[DFT-r2SCAN] PbCu3S4 (I-42m): magnetic moment per atom = 0.00 μB/atom
[DFT-r2SCAN] DyFe2B2 (Fddd) (remark: 4f moments left out): magnetic moment per atom = 0.00 μB/atom
[DFT-r2SCAN] FePbGe (P4_2/mcm): magnetic moment per atom = 0.88 μB/atom
[DFT-r2SCAN] Nb3Fe8Pt (P3m1): magnetic moment per atom = 1.46 μB/atom
[r²SCAN+rVV10] Tl2CaPaTe4 (P2/m): magnetic moment per atom = 0.00 μB/atom
[DFT-r2SCAN] HoPd5Al2 (I4/mmm) (remark: 4f moments left out): magnetic moment per atom = 0.00 μB/atom
[DFT-r2SCAN] Ti2CuSn (P4/nmm): magnetic moment per atom = 0.00 μB/atom
[optB88-vdW] Ni5PdIn2 (I4/mmm): magnetic moment per atom = 0.16 μB/atom
[DFT-r2SCAN] Nb2MoCr (P4/mmm): magnetic moment per atom = 0.00 μB/atom
[DFT-r2SCAN] Y6CoBi2 (P-62m): magnetic moment per atom = 0.39 μB/atom
[r²SCAN+rVV10] InBrCl2 (Cccm): magnetic moment per atom = 0.00 μB/atom
[r²SCAN+rVV10] CuCr2O7·2H2O (P2_1/c): magnetic moment per atom = 0.06 μB/atom
[r²SCAN+U] YCoW2O8 (P-1) (remark: the magnetic order is undecided): magnetic moment per atom = 0.17 μB/atom
[r²SCAN+U+rVV10] ZrTiBr6 (P-1): magnetic moment per atom = 0.00 μB/atom
[DFT-r2SCAN] Sc2SbSe (Pmmn): magnetic moment per atom = 0.00 μB/atom
[r²SCAN+U] Li4CrVO6 (C2): magnetic moment per atom = 0.25 μB/atom
[DFT-r2SCAN] Zr5Hg3 (P4/mmm): magnetic moment per atom = 0.05 μB/atom
[DFT-r2SCAN] LiAl(PO4)F (P-1): magnetic moment per atom = 0.00 μB/atom
[vdW-DF2] WNi (P4/mmm), fixed WIr cell: magnetic moment per atom = 0.00 μB/atom
[DFT-r2SCAN] NaCl-type plutonium antimonide, +2.25% equibiaxial strain in (001): magnetic moment per atom = 2.50 μB/atom [experiment: unstrained PuSb (Fm-3m): net moment 0.335 μB/atom (by magnetisation measurements)]
[r²SCAN+U] La2NiPdO6 (R-3): magnetic moment per atom = 0.00 μB/atom
[DFT-r2SCAN] Ti3IrCu2 (Cmmm): magnetic moment per atom = 0.00 μB/atom
[DFT-PBEsol] Fe3Co3Pt2Ni2 (P4mm): magnetic moment per atom = 1.55 μB/atom
[r²SCAN+U] Cs2NaPuF6 (Fm-3m): magnetic moment per atom = 0.50 μB/atom